DFT results

Experimentally, unstrained ZnMoO4 (P-1) has a volume of 14.27 Å³/atom (diffraction). Calculations on ZnMoO₄ (P2₁/c) (-0.5% biaxial strain in the (001) plane) with r2SCAN (remark: doubtful: the cell may not be fully relaxed) yield an average volume per atom of 26.1 Å³/atom.

With r2SCAN+U, we obtain for AgNi2IrO6 (R3) an average volume per atom of 10.8 Å³/atom.

With Tersoff (force field), we obtain for GeSi₃ (R3m) (-0.8% biaxial strain in the (0001) plane) an average volume per atom of 20.4 Å³/atom.

With r2SCAN+U, we obtain for Ca5Mn8O13 (R3m) an average volume per atom of 12.0 Å³/atom.